DFT results

| Formula | Space group | Case | measured | Theory | Remark | Result |
|---|---|---|---|---|---|---|
| BiSb$_3$Se$_6$ | Cm, no. 8 | - | - | rVV10 | - | frequency of the lowest Γ-point optical mode (negative values denote imaginary frequencies) 41.06 cm^-1 |
| HgGaTeI | P3m1, no. 156 | atomically thin sheet, 2 layers thick | - | rVV10 | doubtful | surface ionization energy 4.82 eV |
| V5CrAl2 | I4/mmm | - | - | r²SCAN | - | CIE L* 82; a* value 3; CIELAB b* 2; CIE 1976 a,b chroma 3 |
| Ag$_5$(PO$_4$)Te | P4/nmm, no. 129 | (100) surface, top layer 2 Ag, then O, from the bulk band edges | - | HSE06 | - | conduction band minimum below the vacuum level 3.85 eV |
| MgCrN$_2$ | Pna2$_1$, no. 33 | - | - | r²SCAN | - | principal EFG component V$_{zz}$ at the Mg site 0.72 ×10²¹ V/m²; Mg-site field-gradient asymmetry parameter 0.37; unsigned quadrupole coupling constant (QCC) of Mg 3.47 MHz; highest Mg NQR frequency 1.01 MHz; principal EFG component V$_{zz}$ at the Cr site -0.93 ×10²¹ V/m²; Cr-site field-gradient asymmetry parameter 0.83 |
| Si5C3Ge2 | I-4m2 | +1.6% biaxial strain in the (001) plane, other dimensions held | - | GFN1-xTB (tight binding) | - | strain energy 7.576 meV atom⁻¹; mean in-plane stress σ$_∥$ (positive = tensile) 4.991 GPa |
| HfO$_2$-Al$_2$O$_3$-La$_2$O$_3$ glass (molar ratio 94.7:2.6:2.6) | - | - | - | r²SCAN+rVV10 | a learned potential made the glass; this method failed its lab check; its conductivities tend to be low | k$_{AF}$ (T = 300 K) 0.845 W/m·K; thermal diffusivity (300 K) 0.336 mm²/s |
| Ca2CuF6 | Cmce | - | - | r²SCAN shifted to the HSE06 gap | - | long-wavelength index of refraction 1.46; high-frequency relative permittivity 2.13; real part of the complex refractive index at 589 nm 1.47; Δn (long-wavelength limit) 0.017; Δn at 589 nm 0.018; Abbe no. 100 |
| double perovskite Pr$_2$MgIrO$_6$ | - | - | - | r²SCAN shifted to the HSE06 gap | - | long-wavelength index of refraction 2.50; high-frequency relative permittivity 6.24; real part of the complex refractive index at 589 nm 0.77; Δn (long-wavelength limit) 0.231; Δn at 589 nm 0.775; direct absorption onset at α = 1 μm⁻¹ 1.42 eV |
| FePd$_6$Au$_5$ | Cmmm, no. 65 | - | - | r²SCAN+SOC | - | magnetic anisotropy constant K 0.12 MJ/m³; magnetic anisotropy ΔE 0.14 meV per magnetic atom; magnetic anisotropy field H$_K$ 1.1 T; magnetic hardness parameter κ 1.45; BH_max limit 14 kJ/m³; spin magnetization μ₀M 0.27 T |
| Ta$_3$SI$_7$ | P3m1, no. 156 | - | - | r²SCAN+rVV10 shifted to the HSE06 gap | - | calculated absorption threshold measured from the band-gap energy 0.09 eV; direct absorption onset at α = 10 μm⁻¹ 1.68 eV; absorption coefficient at 589 nm from direct transitions 7.7 per μm; photovoltaic efficiency limit of a 0.5 μm film from direct optical transitions 31.0 % |
| Na2BaSrBr6 | R3 | - | - | r²SCAN+rVV10 | - | formation energy from the elements -2.15 eV atom⁻¹ |
| YSb$_3$O$_9$ | Cmcm, no. 63 | - | - | r²SCAN | - | bandgap pressure coefficient α$_P$ 47.9 meV/GPa; calculated slope of E$_g$ versus the natural logarithm of volume -7.29 eV; calculated volume deformation potential of the minimum direct band gap -7.29 eV; hydrostatic bulk modulus 152 GPa |
| Sc$_9$Te$_2$ | Cmc2$_1$, no. 36 | (010) surface, top layer 2 Te, then Sc (out of 3 Sc) and Sc and, on the other side, top layer 2 Sc (out of 3 Sc), then Sc, 2 Te, Sc, 3 Sc, Sc, Sc, 3 Sc, 3 Sc, Sc, Sc and 3 Sc | - | r²SCAN | - | surface energy γ̄ (mean of top and bottom surfaces) 1.14 J/m^2; mean direction-averaged surface stress (tensile positive) 0.7 N/m |
| Mg3N2 | P-3m1 | -1.5% biaxial strain in the (11-20) plane | - | r²SCAN | - | hole conductivity effective mass (directional harmonic mean) 0.492 m_e; strain energy 3.506 meV atom⁻¹; mean in-plane stress σ$_∥$ (positive = tensile) -3.328 GPa |
| Fm-3m PbF2(110) on R-3m LiRhO2(10-14) | - | - | - | r²SCAN+rVV10 | - | ideal work of separation 0.885 J/m^2; shortest film–substrate distance 2.05 Å; interface dipole Δ -0.504 eV |
| LaPdSbO$_6$ | P312, no. 149 | T = 600 K | - | r²SCAN | - | κ$_L$ ∥ a (within one 100 nm grain) 3.9 W/m·K; lattice thermal conductivity along the b axis within a single 100 nm grain 3.9 W/m·K; lattice contribution to the thermal conductivity along c within one grain of size 100 nm 2.8 W/m·K |
| O$_{66.67}$Sn$_{33.33}$ glass | - | point defect Al$_{\mathrm{Sn}}$, mean value for the sites sampled | - | HSE06 | this method failed its lab check; a learned potential made the glass | transition level ε(−1/0) measured from the VBM 0.98 eV; transition level ε(−1/0) measured down from the CBM 1.33 eV |
| MgGaAlTe$_3$Se | P1, no. 1 | - | - | r²SCAN | - | temperature derivative of the valence band maximum energy at 300 K without thermal expansion 0.40 meV/K; shift of the valence band top due to zero-point vibrations in a fixed cell 56 meV; VBM renormalization at 300 K without thermal expansion 145 meV |
| alpha-quartz silicon(IV) oxide | P3$_2$21, no. 154 | - | band gap 9.0 eV (quartz, approximate); SiO2 (P42/mnm): optical gap 8.75 eV (single crystal, 290 K, optical absorption threshold) | QSGW with the vertex | - | fundamental gap from vertex-corrected quasiparticle self-consistent GW 10.65 eV; minimum direct band gap from QSGW with vertex corrections 10.94 eV |
| MgWRh$_2$ | P4/mmm, no. 123 | (110) surface, 10.1 Å thick | - | HSE06 | doubtful: it includes the strain energy of another functional's geometry | surface energy per unit area 2.02 J/m^2 |
| GaS$_2$ | P-1, no. 2 | - | - | r²SCAN+rVV10 | - | stiffness coefficient c$_{11}$ 93.0 GPa; stiffness coefficient c$_{12}$ 13.8 GPa; stiffness coefficient c$_{13}$ 6.6 GPa; stiffness coefficient c$_{22}$ 20.6 GPa; stiffness coefficient c$_{23}$ 16.3 GPa; stiffness coefficient c$_{33}$ 103 GPa |
| cadmium orthosilicate | I-42d, no. 122 | - | - | r²SCAN | - | formation energy from the elements -2.06 eV atom⁻¹ |
| Bi$_3$AsTe$_3$S$_3$ | R3m, no. 160 | - | - | r²SCAN+rVV10 | - | effective mass of electrons in the (001) plane 0.23 m_e; c-axis electron effective mass 0.56 m_e |